Calculated properties

At the PBEsol+DMFT level, Co2 Cu1 Ta3 in #164 shows an electronic heat capacity coefficient γ of 11.754 mJ/(mol K²).
According to PBEsol+DMFT, an As4 Ca1 Co4 La1(101) slab in #123 (11.1 Å thick) has an electronic heat capacity coefficient γ of 33.17 mJ/(mol K²).
At the PBEsol+DMFT level, La1 Ni1 Sn2 in #63 ((001)-plane biaxial strain: +1.6%) shows an electronic heat capacity coefficient γ of 5.120 mJ/(mol K²).
According to PBEsol+DMFT, Ir4 Mn5 in #139 (pressurized to 12 GPa) (remark: not the ground state) has an electronic heat capacity coefficient γ of 55.026 mJ/(mol K²).
According to PBEsol+DMFT, V1 W3 in #225 has an electronic heat capacity coefficient γ of 4.472 mJ/(mol K²).
According to PBEsol+DMFT, Au5 Co1 in #123 ((001)-plane biaxial strain: -0.75%) has an electronic heat capacity coefficient γ of 91.98 mJ/(mol K²).
At the PBEsol+DMFT level, HfFe6Ge4Si2 in P6/mmm shows an electronic heat capacity coefficient γ of 162.2 mJ/(mol K²).
According to PBEsol+DMFT, Fe2 Ni1 Pd1 Te8 in #12 has an electronic heat capacity coefficient γ of 37.03 mJ/(mol K²).
According to PBEsol+DMFT, Ca1 N1 Pd1 in #131 (using the CaNiN cell parameters) has an electronic heat capacity coefficient γ of 2.100 mJ/(mol K²).
According to PBEsol+DMFT, Cd2 Mo1 N4 W1 in #187 has an electronic heat capacity coefficient γ of 1.664 mJ/(mol K²).
At the PBEsol+DMFT level, Ir8Cu in I4/mmm shows an electronic heat capacity coefficient γ of 21.699 mJ/(mol K²).
At the PBEsol+DMFT level, Fe3 W1 Zr2 in #166 shows an electronic heat capacity coefficient γ of 51.990 mJ/(mol K²).
At the PBEsol+DMFT level, Fe1 Ir2 Pd1 in #160 shows an electronic heat capacity coefficient γ of 27.880 mJ/(mol K²).
According to PBEsol+DMFT, a Ge1 La1 Ni2 Sb1(110) slab in #129 (4.3 Å thick) has an electronic heat capacity coefficient γ of 9.970 mJ/(mol K²).
According to PBEsol+DMFT, Fe1 Mn5 in #65 has an electronic heat capacity coefficient γ of 43.554 mJ/(mol K²).
At the PBEsol+DMFT level, Ta2NbGe3C6 in P3m1 shows an electronic heat capacity coefficient γ of 7.24 mJ/(mol K²).
According to PBEsol+DMFT, In2 Ni3 Te2 in #12 ((100)-plane biaxial strain: +1.5%) has an electronic heat capacity coefficient γ of 9.030 mJ/(mol K²).
According to PBEsol+DMFT, Sc2MnFeCoAl in P21/m (1 + 1 superlattice) has an electronic heat capacity coefficient γ of 63.54 mJ/(mol K²).
At the PBEsol+DMFT level, V3Fe4 in I4/mmm shows an electronic heat capacity coefficient γ of 105.07 mJ/(mol K²).
At the PBEsol+DMFT level, Ni3 O8 in #148 shows an electronic heat capacity coefficient γ of 74.01 mJ/(mol K²).
At the PBEsol+DMFT level, Hf1 Mn1 Sb1 in #129 (using the TiMnSb cell parameters) shows an electronic heat capacity coefficient γ of 5.721 mJ/(mol K²).
According to PBEsol+DMFT, Rh2 Ti1 Zn1 in #225 has an electronic heat capacity coefficient γ of 1.392 mJ/(mol K²).
At the PBEsol+DMFT level, Mn3 Si1 in #194 (using the Mn3Ge cell parameters) shows an electronic heat capacity coefficient γ of 68.80 mJ/(mol K²). As measured, Mn3 Si1 (Fm-3m) has a Sommerfeld coefficient of 68.8 mJ/(mol K²) (roughly, at low temperatures, from the heat capacity, on a polycrystal).
According to PBEsol+DMFT, Co1 Pt1 Si1 in #216 has an electronic heat capacity coefficient γ of 4.296 mJ/(mol K²).